Simulation summary

When C₁₂H₁₃N₃O₆ (P2₁, #4) is calculated with r²SCAN+rVV10, the N 2p PDOS per atom integrated over occupied states is 2.8 and the N 2p-band center vs. VBM (occupied states) is -5.43 eV.
When Ba2SrTaO6 (P21/c) is calculated with r2SCAN meta-GGA, the ρ × λ (worst axis) is 155 ×10⁻¹⁶ Ω m² and the current spin polarization is -100 %.
We ran r²SCAN+rVV10 on I4₁/a SrWO₄ (101)/R3m InSe (0001) and found that its work of separation is 0.30 J/m², its shortest distance across the interface is 3.11 angstrom and its interface dipole potential is -0.28 eV.
We ran r2SCAN meta-GGA on Li₅SbS₄Cl₂ (Amm2, #38) and found that its hole effective mass along b is 1.6 m_e, its effective hole mass along the crystallographic c axis is 3.7 m_e and its m*h,a is 6.6 m_e.
We ran r2SCAN meta-GGA on CsZnAcF₆ (cesium zinc actinium fluoride) (Imma, #74) and found that its Zn quadrupolar coupling constant CQ (absolute value) is 17.7 MHz, its highest nuclear quadrupole resonance frequency of zinc is 5.30 MHz, its EFG Vzz (Ac) is 23.1 ×10²¹ V/m² and its EFG asymmetry parameter η at the Ac site is 0.98.
We ran r²SCAN+rVV10 on ordered HgSe₀.₅S₀.₅ (P3m1, #156) and found that its K0 is 56 GPa.
We ran r2SCAN meta-GGA on Ca₃HfTiO₇ (calcium hafnium titanium oxide) (I4mm, #107) (8 GPa) and found that its average volume per atom is 12.4 Å3/atom.
We ran r²SCAN with spin–orbit coupling on Mn5As (Cmmm) and found that its magnetic anisotropy energy density is 0.055 MJ/m³, its magneto-crystalline anisotropy energy E_MCA is 0.0059 meV per magnetic atom and its spin-only saturation magnetization μ₀M_s is 0.40 T.
We ran EAM (force field) on Au5Ag (Cmmm) and found that its frequency of the lowest Γ-point optical mode (negative values denote imaginary frequencies) is 71.21 1/cm.
We ran r²SCAN+rVV10 with HSE06 band edges on arsenic at the tellurium position in alpha-gallium germanium telluride (growth conditions most conducive to defect formation) and found that its formation energy (charge 0, Fermi level at VBM) is 0.64 eV and its formation energy (charge -1, Fermi level at VBM) is 0.66 eV.
When A15 Mo₃Ge is calculated with anisotropic Eliashberg theory in r²SCAN, the superconducting transition temperature from anisotropic Eliashberg theory with the r2SCAN functional is 1.3 K. Measurements on Mo3Ge (Pm-3n) find a superconducting temperature of 1.43 K (A15).
When GdAgOTe (P4/nmm, #129) is calculated with DFT (PBEsol) (remark: doubtful), the harmonic average of the effective mass of holes over crystal directions is 0.323 m_e.
When MnFe₃Ag₂Al₆ intermetallic (I4mm, #107) is calculated with DFT (PBEsol), the E_f is -0.27 eV per atom.
We ran WC on SrCa2Cu9 (R-3m) (-3% biaxial strain in the (0001) plane) and found that its calculated bandgap is 0.00 eV.
We ran r²SCAN+rVV10 on the Al (001)/wurtzite-type BeO (10−10) interface and found that its interfacial separation is 2.32 angstrom.
We ran r²SCANh on HgZnSi2As3P (P1) and found that its calculated Eg (direct) is 1.90 eV, its bandgap calculated with spin–orbit coupling (SOC) is 1.83 eV, its ρ_calc is 5.49 g/cm3 and its ΔE vs. competing phases is 29 meV atom⁻¹.
When Tl2VHCl6 (P21/c) is calculated with r²SCAN+U+rVV10, the calculated Eg (direct) is 1.42 eV and the bandgap calculated with spin–orbit coupling (SOC) is 1.38 eV.
When TiFeCoZn intermetallic (Pmmm, #47) is calculated with r2SCAN meta-GGA, the Zn quadrupolar coupling constant CQ (absolute value) is 9.84 MHz and the highest nuclear quadrupole resonance frequency of zinc is 2.95 MHz.
We ran r²SCAN+rVV10 on Cmcm NbB (010)/Fddd RuGa₂ (111) and found that its shortest distance across the interface is 2.16 angstrom and its interface dipole potential is -0.90 eV.
We ran r2SCAN meta-GGA on tetragonal tungsten trioxide (P4/nmm, #129) (remark: has imaginary modes) and found that its most negative phonon frequency is -165 1/cm, its max. phonon frequency is 1088 1/cm and its highest longitudinal-optic mode frequency at the Brillouin zone centre is 1056 1/cm.
When Cu₂BeGeTe₄ (I-4, #82) is calculated with GW (G0W0 from HSE06), the quasiparticle weight at the valence band maximum is 0.77 and the QP weight at the CBM is 0.78.
When the Pb (001)/HfO₂ (101) (tetragonal zirconia type) interface is calculated with r²SCAN+rVV10 with HSE06 band edges, the electron barrier height is 2.16 eV.
We ran r²SCAN+rVV10 on Rb2Ag2ThTe4 (C2/m) and found that its EFG Vzz (Th) is 11.0 ×10²¹ V/m², its EFG asymmetry parameter η at the Th site is 0.97, its Th quadrupolar coupling constant CQ (absolute value) is 825 MHz and its highest nuclear quadrupole resonance frequency of thorium is 219 MHz.
When zirconium at the erbium position in K₃ErSi₃O₈(OH)₂ (Pnma, #62) (growth conditions most conducive to defect formation) is calculated with r²SCAN with HSE06 band edges (remark: further charges may be stable), the formation energy (charge +1, Fermi level at VBM) is -3.01 eV.
When SrYAuSe₃ (strontium yttrium gold selenide) (P2₁/m, #11) is calculated with HSE06 with spin–orbit coupling, the thermoelectric power of the undoped crystal at 600 K is -233 uV/K and the thermoelectric power of the undoped crystal at 900 K is -188 uV/K.
We ran r2SCAN meta-GGA on V₅Co intermetallic (P4/mmm, #123) and found that its calculated bandgap is 0.00 eV.
We ran r2SCAN meta-GGA on cubic neodymium oxide (temperature: 600 K) and found that its percentage ratio of third-order to harmonic forces under classical thermal sampling is 22, its 4ph percentage of the scattering rate of heat-carrying modes is 5 and its off-diagonal contribution to lattice thermal conductivity in percent is 17.
When hcp ruthenium (P6₃/mmc, #194) (+2% [1-100] uniaxial strain) is calculated with DFT (PBEsol), the average volume per atom is 13.5 Å3/atom. When unstrained Ru (P63/mmc) is measured, the volume is 13.55 Å³/atom (diffraction).
We ran r2SCAN meta-GGA on RbGaBiH (P3m1) and found that its r²SCAN bandgap excluding SOC is 0.14 eV.
We ran HSE06 hybrid DFT on MgLi₂SiSe₄ (I-42m, #121) and found that its average volume per atom is 23.4 Å3/atom.
When Ag₂BiF₆ (silver bismuth fluoride) (Pmn2₁, #31) is calculated with r2SCAN meta-GGA (remark: may be too low, without LO-TO splitting), the max. phonon frequency is 433 1/cm.
We ran r²SCAN+rVV10 with HSE06 band edges on an indium monovacancy in AgInSeS (Cc, #9) (growth conditions most conducive to defect formation) (remark: further charges may be stable) and found that its formation energy (charge -3, Fermi level at VBM) is 5.17 eV.